With PBEsol, we obtain for marcasite-type RuSb₂ a min. optical phonon freq. at Γ (imag. as negative) of 88.36 cm-1, a direction-averaged CLTE at 300 K of 6.845 10⁻⁶/K, a mean Gruneisen parameter ⟨γ⟩ (300 K) of 1.433, a heat capacity Cp at 300 K of 71.37 J/(mol K) and a standard entropy at 298.15 K of 99.51 J/(mol K).
With PBEsol, we obtain for monoclinic Ag₂CO₃ (at 4 GPa) a min. optical phonon freq. at Γ (imag. as negative) of 18.32 cm-1, a direction-averaged CLTE at 300 K of 13.28 10⁻⁶/K, a mean Gruneisen parameter ⟨γ⟩ (300 K) of 1.196, a heat capacity Cp at 300 K of 107.40 J/(mol K) and a standard entropy at 298.15 K of 151.44 J/(mol K). When Ag2CO3 (P21/m) at ambient pressure is measured, the heat capacity is 112.26 J/(mol K) (298 K) and the standard entropy is 167 J/(mol K) (298.15 K, evaluated compilation).
With PET-OMAD-S (machine-learned potential), we obtain for FeCoAl2 in Fm-3m (at 10 GPa) a min. optical phonon freq. at Γ (imag. as negative) of 271.2 cm-1, a direction-averaged CLTE at 300 K of 7.798 10⁻⁶/K, a mean Gruneisen parameter ⟨γ⟩ (300 K) of 1.660, a heat capacity Cp at 300 K of 84.36 J/(mol K) and a standard entropy at 298.15 K of 77.32 J/(mol K).
Calculations on GeTiO₄ in No. 13 with r²SCAN yield a min. optical phonon freq. at Γ (imag. as negative) of 174.9 cm-1, a direction-averaged CLTE at 300 K of 5.285 10⁻⁶/K, a mean Gruneisen parameter ⟨γ⟩ (300 K) of 1.300, a heat capacity Cp at 300 K of 106.50 J/(mol K) and a standard entropy at 298.15 K of 83.94 J/(mol K).
With r²SCAN, we obtain for CdPbP₂ in No. 122 a min. optical phonon freq. at Γ (imag. as negative) of 50.18 cm-1, a direction-averaged CLTE at 300 K of 5.463 10⁻⁶/K, a mean Gruneisen parameter ⟨γ⟩ (300 K) of 0.651, a heat capacity Cp at 300 K of 92.40 J/(mol K) and a standard entropy at 298.15 K of 145.24 J/(mol K).
Calculations on TiMo3 in P4/mmm with PBEsol yield a min. optical phonon freq. at Γ (imag. as negative) of 187.2 cm-1, a direction-averaged CLTE at 300 K of 6.009 10⁻⁶/K, a basal-plane linear expansion coefficient α⊥ at 300 K of 6.060 10⁻⁶/K, a CTE ∥ c at 300 K of 5.908 10⁻⁶/K, a mean Gruneisen parameter ⟨γ⟩ (300 K) of 1.673 and a heat capacity Cp at 300 K of 94.92 J/(mol K).
Calculations on ZrTaN₂ in No. 164 with PBEsol yield a min. optical phonon freq. at Γ (imag. as negative) of 145.8 cm-1, a direction-averaged CLTE at 300 K of 6.369 10⁻⁶/K, a basal-plane linear expansion coefficient α⊥ at 300 K of 9.079 10⁻⁶/K, a CTE ∥ c at 300 K of 0.949 10⁻⁶/K, a mean Gruneisen parameter ⟨γ⟩ (300 K) of 1.873 and a heat capacity Cp at 300 K of 81.28 J/(mol K).
With r²SCAN, we obtain for ZrTiGe2O8 in Immm a min. optical phonon freq. at Γ (imag. as negative) of 68.59 cm-1, a direction-averaged CLTE at 300 K of 4.687 10⁻⁶/K, a mean Gruneisen parameter ⟨γ⟩ (300 K) of 1.129, a heat capacity Cp at 300 K of 217.9 J/(mol K) and a standard entropy at 298.15 K of 187.0 J/(mol K).
With PET-OMAD-S (machine-learned potential), we obtain for MgSnPAs in I212121 a min. optical phonon freq. at Γ (imag. as negative) of 68.78 cm-1, a direction-averaged CLTE at 300 K of 4.370 10⁻⁶/K, a mean Gruneisen parameter ⟨γ⟩ (300 K) of 0.478, a heat capacity Cp at 300 K of 91.36 J/(mol K) and a standard entropy at 298.15 K of 129.28 J/(mol K).
With PBEsol, we obtain for Hf₃GeO₈ in No. 215 a min. optical phonon freq. at Γ (imag. as negative) of 109.6 cm-1, a direction-averaged CLTE at 300 K of 5.934 10⁻⁶/K, a mean Gruneisen parameter ⟨γ⟩ (300 K) of 1.518, a heat capacity Cp at 300 K of 222.5 J/(mol K) and a standard entropy at 298.15 K of 214.8 J/(mol K).
Calculations on sulvanite-type Cu3VTe4 in P-43m with r²SCAN yield a min. optical phonon freq. at Γ (imag. as negative) of 67.95 cm-1, a direction-averaged CLTE at 300 K of 12.55 10⁻⁶/K, a mean Gruneisen parameter ⟨γ⟩ (300 K) of 0.821, a heat capacity Cp at 300 K of 191.60 J/(mol K) and a standard entropy at 298.15 K of 305.60 J/(mol K).
With r²SCAN, we obtain for HfGe₂TiO₈ in No. 35 a min. optical phonon freq. at Γ (imag. as negative) of 92.41 cm-1, a direction-averaged CLTE at 300 K of 4.653 10⁻⁶/K, a mean Gruneisen parameter ⟨γ⟩ (300 K) of 1.131, a heat capacity Cp at 300 K of 218.2 J/(mol K) and a standard entropy at 298.15 K of 194.9 J/(mol K).
Calculations on BeTe in No. 136 with LDA yield a min. optical phonon freq. at Γ (imag. as negative) of 19.05 cm-1, a direction-averaged CLTE at 300 K of 5.988 10⁻⁶/K, a mean Gruneisen parameter ⟨γ⟩ (300 K) of 0.692, a heat capacity Cp at 300 K of 41.22 J/(mol K) and a standard entropy at 298.15 K of 54.00 J/(mol K). As measured, BeTe (F-43m) has a linear thermal expansion coefficient of 7.66 10⁻⁶/K (300 K, handbook value).
With PBEsol, we obtain for BeCuInSe₃ in No. 8 a min. optical phonon freq. at Γ (imag. as negative) of 55.52 cm-1, a direction-averaged CLTE at 300 K of 7.362 10⁻⁶/K, a mean Gruneisen parameter ⟨γ⟩ (300 K) of 0.843, a heat capacity Cp at 300 K of 136.98 J/(mol K) and a standard entropy at 298.15 K of 204.00 J/(mol K).
With r²SCAN, we obtain for Ti6In2O in Fm-3m a min. optical phonon freq. at Γ (imag. as negative) of 117.5 cm-1, a direction-averaged CLTE at 300 K of 8.342 10⁻⁶/K, a mean Gruneisen parameter ⟨γ⟩ (300 K) of 1.465, a heat capacity Cp at 300 K of 204.66 J/(mol K) and a standard entropy at 298.15 K of 240.57 J/(mol K).
With PBEsol, we obtain for vaesite (NiS₂) a min. optical phonon freq. at Γ (imag. as negative) of 131.6 cm-1, a direction-averaged CLTE at 300 K of 10.28 10⁻⁶/K, a mean Gruneisen parameter ⟨γ⟩ (300 K) of 1.428, a heat capacity Cp at 300 K of 69.27 J/(mol K) and a standard entropy at 298.15 K of 77.61 J/(mol K). Experimentally, NiS2 (Pa-3) has a heat capacity of 70.6 J/(mol K) (298 K) and a standard entropy of 72 J/(mol K) (298 K).
Calculations on Ba₂P in No. 225 with r²SCAN yield a min. optical phonon freq. at Γ (imag. as negative) of 77.70 cm-1, a direction-averaged CLTE at 300 K of 13.76 10⁻⁶/K, a mean Gruneisen parameter ⟨γ⟩ (300 K) of 1.214, a heat capacity Cp at 300 K of 75.42 J/(mol K) and a standard entropy at 298.15 K of 142.80 J/(mol K).
With PET-OMAD-S (machine-learned potential), we obtain for MgB in No. 166 a min. optical phonon freq. at Γ (imag. as negative) of 217.5 cm-1, a direction-averaged CLTE at 300 K of 6.721 10⁻⁶/K, a basal-plane linear expansion coefficient α⊥ at 300 K of 6.796 10⁻⁶/K, a CTE ∥ c at 300 K of 6.570 10⁻⁶/K, a mean Gruneisen parameter ⟨γ⟩ (300 K) of 0.807 and a heat capacity Cp at 300 K of 35.48 J/(mol K).
With PBEsol, we obtain for NbPdSi in No. 62 a min. optical phonon freq. at Γ (imag. as negative) of 108.0 cm-1, a direction-averaged CLTE at 300 K of 7.632 10⁻⁶/K, a mean Gruneisen parameter ⟨γ⟩ (300 K) of 1.919, a heat capacity Cp at 300 K of 69.21 J/(mol K) and a standard entropy at 298.15 K of 83.13 J/(mol K).
With r²SCAN, we obtain for Ba₄SSe₃ in No. 123 a min. optical phonon freq. at Γ (imag. as negative) of 40.67 cm-1, a direction-averaged CLTE at 300 K of 13.60 10⁻⁶/K, a basal-plane linear expansion coefficient α⊥ at 300 K of 14.14 10⁻⁶/K, a CTE ∥ c at 300 K of 12.52 10⁻⁶/K, a mean Gruneisen parameter ⟨γ⟩ (300 K) of 1.447 and a heat capacity Cp at 300 K of 198.48 J/(mol K).
Calculations on WNi3 in Pm-3n with r²SCAN yield a min. optical phonon freq. at Γ (imag. as negative) of 99.32 cm-1, a direction-averaged CLTE at 300 K of 8.967 10⁻⁶/K, a mean Gruneisen parameter ⟨γ⟩ (300 K) of 2.189, a heat capacity Cp at 300 K of 94.64 J/(mol K) and a standard entropy at 298.15 K of 125.32 J/(mol K).
With PBEsol, we obtain for SnSiO₄ in No. 13 a min. optical phonon freq. at Γ (imag. as negative) of 152.4 cm-1, a one-third of the trace of the high-frequency dielectric tensor of 4.160, a direction-averaged CLTE at 300 K of 4.426 10⁻⁶/K, a mean Gruneisen parameter ⟨γ⟩ (300 K) of 1.104, a heat capacity Cp at 300 K of 100.20 J/(mol K) and a standard entropy at 298.15 K of 78.84 J/(mol K).
Calculations on PdTe₂ in No. 205 with r²SCAN yield a min. optical phonon freq. at Γ (imag. as negative) of 59.32 cm-1, a heat capacity Cp at 300 K of 74.58 J/(mol K) and a standard entropy at 298.15 K of 137.58 J/(mol K). In the lab, PdTe2 (P-3m1) shows a heat capacity of 18.31 cal/(mol K) (298 K) and a standard entropy of 30.25 cal/(mol K) (298 K).
Calculations on Au₂SnSb₂ in No. 166 with PBEsol yield a min. optical phonon freq. at Γ (imag. as negative) of 53.42 cm-1, a direction-averaged CLTE at 300 K of 13.40 10⁻⁶/K, a mean Gruneisen parameter ⟨γ⟩ (300 K) of 1.956, a heat capacity Cp at 300 K of 127.30 J/(mol K) and a standard entropy at 298.15 K of 250.05 J/(mol K).